Rn has no positive first electron affinity: its atomic anion is unbound. The first electron affinity of the Th atom is 0.61 eV. What is the first electron affinity of U? It is 0.31 eV.